Computed values

monoclinic C$_{13}$H$_{10}$ClI$_{2}$N (space group C2/c) / r²SCAN / r²SCAN energy gap without spin-orbit interaction: 1.53 eV
tetragonal TaCsN$_{2}$ (space group I$\bar{4}$2d) / r²SCAN / r²SCAN energy gap without spin-orbit interaction: 2.58 eV; vs observed: TaCsN2 (Fd-3m): band gap 2.2 eV (powder, diffuse reflectance)
MgCd7Te8 (space group F-43m) / r²SCAN / r²SCAN energy gap without spin-orbit interaction: 1.42 eV